By experiment, one obtains for CsU2O6 (R-3, hexagonal axes, 216 atoms per cell, diffraction) a volume of the unit cell of 3950 Å³. Measurements on C6H8AuN3 (C2/m, Z = 4, 100 K, diffraction) yield a volume of the unit cell of 755 Å³. Measurements on SrCoO3 (Pm-3m, 5 atoms per cell, diffraction) yield a volume of the unit cell of 56 Å³. Measurements on Hg7Cl2O3 (Pbcm, Z = 4, diffraction) yield a volume of the unit cell of 1060 Å³. Measurements on Cu2HgGeTe4 (stannite, I-42m, 16 atoms per cell, 300 K) yield a volume of the unit cell of 446 Å³. Measurements on Ba4Nd4Zn3PtO15 (P63mc, 54 atoms per cell, diffraction) yield a volume of the unit cell of 814 Å³. By experiment, one obtains for Ca2V2Se3O15 (Pnma, 88 atoms per cell, 296 K, diffraction) a volume of the unit cell of 1270 Å³. By experiment, one obtains for InP (sphalerite, F-43m, Z = 4, 912 K) a volume of the unit cell of 204 Å³. By experiment, one obtains for RbH4C3S3N3O (P-1, 60 atoms per cell, 299 K, diffraction) a volume of the unit cell of 874 Å³. Measurements on C3N2SCl (P21/c, Z = 4, 293 K, diffraction) yield a volume of the unit cell of 435 Å³. Measurements on ErPO4 (xenotime, I41/amd, 24 atoms per cell, single crystal, single-crystal X-ray diffraction) yield a volume of the unit cell of 282 Å³. Measurements on TbP (NaCl type, Fm-3m, Z = 4) yield a volume of the unit cell of 184 Å³.